tetragonal PdO (space group P42/mmc), at 15 GPa by PET-OMAD-S (machine-learned potential) => shear modulus (Hill average) 29.03 GPa, Young's modulus (Hill average) 83.64 GPa, elastic constant C11 276.4 GPa, elastic constant C12 154.9 GPa, elastic constant C13 255.2 GPa, elastic constant C33 465.6 GPa
NbP (space group I41md), at 12 GPa by PET-OMAD-S (machine-learned potential) => shear modulus (Hill average) 108.7 GPa, Young's modulus (Hill average) 281.9 GPa, elastic constant C11 362.1 GPa, elastic constant C12 207.0 GPa, elastic constant C13 166.2 GPa, elastic constant C33 296.8 GPa [experiment: NbP (tetragonal non-centrosymmetric, I41md) at ambient pressure: C11 = 350 GPa (single crystal, 77 K, ultrasound pulse-echo); NbP (tetragonal, I41md) at ambient pressure: C33 = 280 GPa (1.8 K, ultrasound pulse-echo with density)]
MgGeN₂ (space group P3m1) by PET-MAD-S 1.6 (machine-learned potential) => shear modulus (Hill average) 83.83 GPa, Young's modulus (Hill average) 208.8 GPa, elastic constant C11 261.8 GPa, elastic constant C12 90.08 GPa, elastic constant C13 54.36 GPa, elastic constant C33 310.0 GPa
β-cristobalite SiO₂ (space group I4̄2d), -3% biaxial strain in the (001) plane by DFT (PBEsol) => shear modulus (Hill average) 29.69 GPa, Young's modulus (Hill average) 64.59 GPa, elastic constant C11 78.41 GPa, elastic constant C12 -32.30 GPa, elastic constant C13 19.26 GPa [experiment: unstrained SiO2 (amorphous, fused silica): Young's modulus = 72 GPa (298 K); unstrained SiO2 (amorphous, vitreous): shear modulus = 31 GPa (298 K)]